First-principles data

Crystal, Space group, lab value, Method, Result
Pt1 Rh1 Sr4, C2/c, -, r²SCAN, modulus of elasticity in shear 13 GPa; Young's modulus of elasticity 35 GPa
In2AlAs3, Cmc21, -, r2SCAN+rVV10, modulus of elasticity in shear 33 GPa; Young's modulus of elasticity 84 GPa
Mn3 S12 Sb4 Sm2, P-1, -, r²SCAN, modulus of elasticity in shear 25.9 GPa; Young's modulus of elasticity 64.9 GPa; Poisson's coefficient ν 0.25; mass per unit volume 4.78 g/cm^3; inverse volume compressibility 42.4 GPa; elastic anisotropy (universal index) 0.45
AlV2O6F·2H2O, C2/m, -, r2SCAN+rVV10, modulus of elasticity in shear 39 GPa; Young's modulus of elasticity 84 GPa
grumiplucite (Bi2HgS4), -, -, r2SCAN+rVV10, modulus of elasticity in shear 15 GPa; Young's modulus of elasticity 39 GPa
Cs2 S1, Fm-3m, -, r²SCAN, modulus of elasticity in shear 6 GPa; Young's modulus of elasticity 16 GPa
Cu2 Ti3 Zr1, P4mm, -, r²SCAN, modulus of elasticity in shear 55.9 GPa; Young's modulus of elasticity 146 GPa; Poisson's coefficient ν 0.31; mass per unit volume 6.19 g/cm^3; inverse volume compressibility 128 GPa; elastic anisotropy (universal index) 0.55
Ag1 Er1 P2 Se6, P-31c, -, r2SCAN+rVV10, modulus of elasticity in shear 14.4 GPa; Young's modulus of elasticity 36.7 GPa; Poisson's coefficient ν 0.27; mass per unit volume 5.35 g/cm^3; inverse volume compressibility 23.5 GPa; elastic anisotropy (universal index) 1.3
Cu1 Pd4 Ti1, C2/m, -, r²SCAN, modulus of elasticity in shear 54.9 GPa; Young's modulus of elasticity 149 GPa; Poisson's coefficient ν 0.36; mass per unit volume 10.3 g/cm^3; inverse volume compressibility 177 GPa; elastic anisotropy (universal index) 2.7
Al2 N1 Sc6, Fm-3m, -, r²SCAN, modulus of elasticity in shear 55 GPa; Young's modulus of elasticity 134 GPa
Ag1 Bi1 K1 Rb1, Amm2, -, r2SCAN+rVV10, modulus of elasticity in shear 7.7 GPa; Young's modulus of elasticity 20.3 GPa; Poisson's coefficient ν 0.31; mass per unit volume 4.99 g/cm^3; inverse volume compressibility 17.8 GPa; elastic anisotropy (universal index) 2.3
Ba2Ti6O11N2, Cm, -, r²SCAN, modulus of elasticity in shear 73.9 GPa; Young's modulus of elasticity 189 GPa; Poisson's coefficient ν 0.28; mass per unit volume 4.71 g/cm^3; inverse volume compressibility 140 GPa; elastic anisotropy (universal index) 0.49
La2 Pd1 Si1, Amm2, -, r²SCAN, modulus of elasticity in shear 20.3 GPa; Young's modulus of elasticity 54.5 GPa; Poisson's coefficient ν 0.34; mass per unit volume 6.51 g/cm^3; inverse volume compressibility 53.9 GPa; elastic anisotropy (universal index) 1.3
schreibersite (Fe3P), -, "density = 7.11 g/cm³ (Fe3P type), bulk modulus = 162.1 GPa (single crystal, 300 K, single-crystal XRD in a diamond anvil cell with neon)", r²SCAN, modulus of elasticity in shear 73.5 GPa; Young's modulus of elasticity 194 GPa; Poisson's coefficient ν 0.32; mass per unit volume 7.25 g/cm^3; inverse volume compressibility 179 GPa; elastic anisotropy (universal index) 0.84
Ca2 K2 O7 Si2, P-31m, -, r²SCAN, modulus of elasticity in shear 53 GPa; Young's modulus of elasticity 136 GPa
Ba1 Co4 Lu1 O7, Pna2_1, -, r2SCAN+U, modulus of elasticity in shear 42.3 GPa; Young's modulus of elasticity 114 GPa; Poisson's coefficient ν 0.35; mass per unit volume 6.31 g/cm^3; inverse volume compressibility 127 GPa; elastic anisotropy (universal index) 0.07
Ca2 Pt3 Sn5, Pnma, -, r²SCAN, modulus of elasticity in shear 41.0 GPa; Young's modulus of elasticity 107 GPa; Poisson's coefficient ν 0.31; mass per unit volume 9.49 g/cm^3; inverse volume compressibility 91.4 GPa; elastic anisotropy (universal index) 0.11
ErPt2Si2, P4/nmm, -, r²SCAN, modulus of elasticity in shear 26.4 GPa; Young's modulus of elasticity 75.2 GPa; Poisson's coefficient ν 0.43; mass per unit volume 12 g/cm^3; inverse volume compressibility 168 GPa; elastic anisotropy (universal index) 25
Ag2 Sc3 Zn1, P-3m1, -, r²SCAN, modulus of elasticity in shear 38.6 GPa; Young's modulus of elasticity 101 GPa; Poisson's coefficient ν 0.31; mass per unit volume 5.91 g/cm^3; inverse volume compressibility 86.7 GPa; elastic anisotropy (universal index) 1.0
NiIr3, C2/m, -, r²SCAN, modulus of elasticity in shear 183 GPa; Young's modulus of elasticity 460 GPa; Poisson's coefficient ν 0.26; mass per unit volume 19.6 g/cm^3; inverse volume compressibility 317 GPa; elastic anisotropy (universal index) 0.37
Au3 Ge4 Ir1 La2, P4mm, -, r²SCAN, modulus of elasticity in shear 41.5 GPa; Young's modulus of elasticity 111 GPa; Poisson's coefficient ν 0.34; mass per unit volume 11 g/cm^3; inverse volume compressibility 115 GPa; elastic anisotropy (universal index) 0.15
trigonal Y2O2S, -, -, r²SCAN, modulus of elasticity in shear 71 GPa; Young's modulus of elasticity 179 GPa
TaNbC2, Fd-3m, -, r²SCAN, modulus of elasticity in shear 223 GPa; Young's modulus of elasticity 544 GPa
Ga1 N1 Ti6, R-3, -, r²SCAN, modulus of elasticity in shear 69.2 GPa; Young's modulus of elasticity 178 GPa; Poisson's coefficient ν 0.28; mass per unit volume 5.07 g/cm^3; inverse volume compressibility 137 GPa; elastic anisotropy (universal index) 0.38
TiIr4Al5, P4/mmm, -, r²SCAN, modulus of elasticity in shear 114 GPa; Young's modulus of elasticity 287 GPa; Poisson's coefficient ν 0.26; mass per unit volume 11.3 g/cm^3; inverse volume compressibility 195 GPa; elastic anisotropy (universal index) 0.69
Hf2 N2 S1, Immm, -, r2SCAN+rVV10, modulus of elasticity in shear 72 GPa; Young's modulus of elasticity 186 GPa
Co1 Os1 S4, P2_1/c, -, r²SCAN, modulus of elasticity in shear 107 GPa; Young's modulus of elasticity 258 GPa
As1 Pt5 Tl1, P4/mmm, -, PBEsol, modulus of elasticity in shear 56 GPa; Young's modulus of elasticity 154 GPa
Ba1 Bi1 H1 Mg1, P3m1, -, r2SCAN+rVV10, modulus of elasticity in shear 24.8 GPa; Young's modulus of elasticity 60.0 GPa; Poisson's coefficient ν 0.21; mass per unit volume 5.85 g/cm^3; inverse volume compressibility 32.0 GPa; elastic anisotropy (universal index) 1.0
C5H8CuO5, P2_1/c, -, r2SCAN+rVV10, modulus of elasticity in shear 12.5 GPa; Young's modulus of elasticity 32.0 GPa; Poisson's coefficient ν 0.29; mass per unit volume 2.16 g/cm^3; inverse volume compressibility 21.8 GPa; elastic anisotropy (universal index) 5.0
damaraite (Pb3O2(OH)Cl), -, -, r2SCAN+rVV10, modulus of elasticity in shear 14.1 GPa; Young's modulus of elasticity 37.0 GPa; Poisson's coefficient ν 0.31; mass per unit volume 7.82 g/cm^3; inverse volume compressibility 32.3 GPa; elastic anisotropy (universal index) 1.7
Al2 Fe1 Rh1, I4/mmm, -, r²SCAN, modulus of elasticity in shear 93 GPa; Young's modulus of elasticity 236 GPa